Calculated properties

r2SCAN predicts that Cu7Si [Fm-3m] (remark: doubtful: the k-mesh, or the interpolation on it, may be too coarse) has a DOS near EF (about ±0.2 eV) of 0.255 states/eV per atom.
LAK gives NbNi2 [Cmcm] (-0.8% biaxial strain in the (001) plane) a DOS near EF (about ±0.2 eV) of 0.468 states/eV per atom.
r2SCAN predicts that AuPd2Sn4 [R-3m] (at 2.5 GPa) has a DOS near EF (about ±0.2 eV) of 0.322 states/eV per atom.
WC gives IrO2 [P4_2/mnm] (-1% uniaxial strain along [100]) a DOS near EF (about ±0.2 eV) of 0.483 states/eV per atom.
MGGAC predicts that Ga2SSb2SeTe4 [P2/m] (remark: doubtful) has a DOS near EF (about ±0.2 eV) of 0.354 states/eV per atom.
PBEsol predicts that the (110) face of Ag2Al2Y [P4/nmm] (8.5 Å film) has a DOS near EF (about ±0.2 eV) of 0.608 states/eV per atom.
LDA predicts that VCo [Pm-3m] (on the lattice of VRu) has a DOS near EF (about ±0.2 eV) of 1.323 states/eV per atom, an average electron speed at the Fermi level of 2.238 10⁵ m/s, a spin polarization near the Fermi level of 59.58 % and a largest on-site spin moment of 1.230 Bohr magnetons.
r2SCAN+D3(BJ) predicts that Na2Ga2S3Se [P3m1] (at 3 GPa) has a DOS near EF (about ±0.2 eV) of 0.470 states/eV per atom.
HSE06 gives UAg2 [Cmcm] a DOS near EF (about ±0.2 eV) of 0.586 states/eV per atom, a spin polarization near the Fermi level of 18.35 % and a largest on-site spin moment of 2.923 Bohr magnetons.
HSE06 predicts that CoTa [Pnma] has a DOS near EF (about ±0.2 eV) of 0.269 states/eV per atom.
rev-vdW-DF2 gives Ge2IrLaMg [I-4m2] a DOS near EF (about ±0.2 eV) of 0.479 states/eV per atom.
PBEsol gives Ca8Rh [Fm-3m] (remark: doubtful) a DOS near EF (about ±0.2 eV) of 0.779 states/eV per atom.
AM05 gives IrMo2Si3 [P4/mmm] a DOS near EF (about ±0.2 eV) of 0.606 states/eV per atom.
PBEsol+SOC gives Pt5SiAs [P4/mmm] a DOS near EF (about ±0.2 eV) of 0.559 states/eV per atom.
BLYP predicts that the (010) surface of Ti2Nb3N5 [C2/m] (6.5 Å film) has a DOS near EF (about ±0.2 eV) of 0.599 states/eV per atom.
r2SCAN predicts that Hg2LiMg3 [P4/mmm] has a DOS near EF (about ±0.2 eV) of 0.240 states/eV per atom.
r2SCAN+rVV10 predicts that Cu3HgTe4 [P-43m] has a DOS near EF (about ±0.2 eV) of 0.552 states/eV per atom.
Experiment gives CaFeO3 (Pnma) an ordered moment of 3.5 μB (for Fe, the larger of two Fe moments, in a spiral model, at 15 K, by neutron diffraction, on a powder). v2-sregTM predicts that CaFeO3 [Pm-3m] (on the lattice of BaFeO3) has a DOS near EF (about ±0.2 eV) of 0.231 states/eV per atom, a spin polarization near the Fermi level of -12.96 % and a largest on-site spin moment of 3.135 Bohr magnetons.
LAK predicts that Sb4Ti3 [I4/mmm] has a DOS near EF (about ±0.2 eV) of 0.646 states/eV per atom.
r2SCAN gives AuCuHfPt [I-4m2] a DOS near EF (about ±0.2 eV) of 0.475 states/eV per atom, an average electron speed at the Fermi level of 2.738 10⁵ m/s, an intraband plasma frequency ωp (isotropic average) of 2.872 eV, a basal-plane Drude plasma energy ħω_p of 3.265 eV, a Drude plasma energy ħω_p along the c axis of 1.848 eV and a direction-averaged ρλ of 24.61 10⁻¹⁶ Ω m².
LDA gives Zr2CuAu3 [P4mm] a DOS near EF (about ±0.2 eV) of 0.546 states/eV per atom.
PBEsol+SOC gives BRu [P-6m2] a DOS near EF (about ±0.2 eV) of 0.283 states/eV per atom.
LDA+U+SOC predicts that GdNi4Sn [Cmmm] has a DOS near EF (about ±0.2 eV) of 0.752 states/eV per atom, a largest on-site spin moment of 6.876 Bohr magnetons and a largest single-atom μ_orb (magnitude) of 0.007 Bohr magnetons.
r2SCAN gives Ge2NiPd2Ru [P-4m2] (+0.5% uniaxial strain along [001]) a DOS near EF (about ±0.2 eV) of 0.737 states/eV per atom, an elastic strain energy of 0.200 meV/atom and a uniaxial stress (+ tensile, − compressive) of 0.723 GPa.
PBEsol gives Cr3Si-type Nb3Os a DOS near EF (about ±0.2 eV) of 0.659 states/eV per atom, a Hill-averaged shear modulus GH of 96.51 GPa, a Young's modulus (Voigt–Reuss–Hill average) of 255.9 GPa, an elastic stiffness constant C11 of 448.2 GPa, an elastic stiffness constant C12 of 143.7 GPa and an elastic stiffness constant C44 of 70.52 GPa.
HSE06 gives C3GeSi4 [P-43m] (-0.8% biaxial strain in the (001) plane) a DOS near EF (about ±0.2 eV) of 0.061 states/eV per atom, an elastic strain energy of 1.717 meV/atom and an average in-plane stress (tensile positive) of -2.735 GPa.
PBEsol+SOC gives IrNb [P4/mmm] a DOS near EF (about ±0.2 eV) of 0.838 states/eV per atom and an average electron speed at the Fermi level of 5.863 10⁵ m/s.
Experiment gives unstrained IrMn3 (phase not stated) an ordered moment of 2.6 μB (for Mn). PBEsol gives IrMn3 [I4/mmm] (+1.2% biaxial strain in the (001) plane) a DOS near EF (about ±0.2 eV) of 1.387 states/eV per atom, a spin polarization near the Fermi level of 7.44 %, a largest on-site spin moment of 0.587 Bohr magnetons, an elastic strain energy of 4.400 meV/atom and an average in-plane stress (tensile positive) of 5.461 GPa.
r2SCAN+SOC gives Ru2Ni3Ag [P4/mmm] a DOS near EF (about ±0.2 eV) of 1.221 states/eV per atom.
mBEEF predicts that CaGeRh3Sn [P-6m2] (remark: doubtful) has a DOS near EF (about ±0.2 eV) of 0.320 states/eV per atom.
SCAN predicts that Sn2ZrS4Te2 [P-3m1] (at 8 GPa) has a DOS near EF (about ±0.2 eV) of 0.307 states/eV per atom.
LDA predicts that HfSn2S2Te2Se2 [C2/m] has a DOS near EF (about ±0.2 eV) of 0.275 states/eV per atom.